[r2SCAN+U] CoB2S4O16 [No. 14]: total magnetic moment per atom = 0.0 μB/atom
[DFT-PBEsol] zinc-blende InP [No. 216], Na_In defect, 1 of 16 replaced: energy of substitution = 2.3 eV
[r2SCAN+rVV10] Ba5BiP2 [I4/mcm]: P 3p orbital occupancy per atom = 5.0, occupied P 3p band center relative to the Fermi level = -2.16 eV
[r2SCAN+rVV10] USeBr [No. 2]: ΔEf = -1.7 eV/atom
[DFT-r2SCAN] Ba2PtZn3Sn4 [No. 115]: R(450 nm) = 53 %, R(550 nm) = 58 %, R(633 nm) = 54 %, R(650 nm) = 53 %
[evGW@r2SCAN] KNaBa2Br6 [No. 146], +1.5% equibiaxial strain in (0001): calculated lowest direct band-gap energy E_dir = 7.498 eV
[DFT-r2SCAN] Y2O2Te [Fddd], at 600 K: lattice thermal conductivity κL = 2.5 W/m·K, isotope-pure lattice thermal conductivity (LTC) = 2.5 W/m·K, lattice thermal conductivity κL for 100 nm grains = 2.1 W/m·K, thermal diffusivity due to phonons = 1.2 mm²/s, heat capacity at constant volume (Cv) = 2.11 MJ/(m³ K), anharmonic phonon linewidth as a percentage of phonon frequency (weighted by heat capacity) = 3.9
[r2SCAN with HSE06 band edges] Ca9CdO10 [No. 12], La_Ca defect, 4h site at (0, 0.3, 0.5) (remark: further charges may be stable): number of unpaired spins in charge state +1 = 0.00, number of unpaired spins in charge state 0 = 1
[DFT-r2SCAN] BaSr2Cu3O6 [No. 123]: total magnetic moment per atom = 0.0 μB/atom
[DFT-r2SCAN] Ti3Cu4Si4 [No. 71]: V/N = 14 A^3/atom
[r2SCAN+U] Bi2Fe2O7 [No. 227]: L* value = 62, CIELAB a* = 0.00, CIELAB yellow-blue coordinate b* = -2, metric chroma C*ab = 2
[DFT-HSE06] LaNi2Rh3 [P6/mmm]: calculated energy gap = 0.0 eV
[DFT-r2SCAN] TaNb3As2P2 [No. 8]: calculated energy gap = 0.0 eV
[r2SCAN, against HSE06's band edges] Hf2GeSiO8 [No. 12], Ag_i defect: EC − ED = 2.52 eV, depth of the defect's deepest level from the nearer band edge = 2.52 eV, acceptor energy level EA measured from the top of the valence band = 4.22 eV
[PET-OMat-S (machine-learned potential)] Y3BiTe2 [C2/m]: modulus of rigidity (Hill average) = 23.04 GPa, Young's modulus (Voigt–Reuss–Hill average) = 60.84 GPa, νH = 0.321, aggregate compressional wave velocity VP = 3.609 km s⁻¹, isotropic aggregate VS = 1.855 km s⁻¹, Debye characteristic temperature from elastic data = 198.6 K
[DFT-r2SCAN] Mg3Pt4In4 [No. 71]: unscreened intraband plasma energy = 5.10 eV, unscreened plasma energy (minimum over polarisation directions) = 4.52 eV, ħω of the lowest plasmon = 11.27 eV, −ε′/ε″ (633 nm) = 0.89, percentage of solar radiation absorbed by an opaque slab = 28 %, visible light transmittance of a 10 nm film = 27 %
[DFT-PBEsol] NiFe [No. 221]: calculated energy gap = 0.0 eV
[DFT-r2SCAN] Hf3Zr2TaN6 [P3m1]: ΔEf = -1.8 eV/atom
[HSEsol] eulytine (Bi4Si3O12): calculated energy gap = 5.4 eV [lab value: optical gap = 4.35 eV (single crystal, transmission cut-off wavelength)]
[r2SCAN+U] Ni6FeO7 [No. 148]: maximum magnetic moment on an individual atom = 3.41 Bohr magnetons, μ_0M_s = 0.00 T, min(E_non-FM) − EFM = -100 meV per magnetic atom
[DFT-r2SCAN] CaAlH5 [P21/c], at 300 K: cutoff frequency for 50% of the phonon heat transport = 82 1/cm, cutoff frequency for 90% of the phonon heat transport = 154 1/cm
[r2SCAN with HSE06 band edges] Ba(NO3)Cl [No. 62], V_O defect, Wyckoff position 8d at (0.07, 0.55, 0.35), chemical potentials set by the host's decomposition phases (remark: further charges may be stable): E_form (EF at midgap) = 1.02 eV
[DFT-r2SCAN] Y3Al2Si2 [No. 71]: elastic modulus c11 = 185 GPa, elastic modulus c12 = 57.6 GPa, elastic modulus c13 = 39.7 GPa, elastic modulus c22 = 115 GPa, elastic modulus c23 = 40.4 GPa, elastic modulus c33 = 185 GPa
[DFT-PBEsol] MnCoP2 [No. 123], at a pressure of 6 GPa: V/N = 10 A^3/atom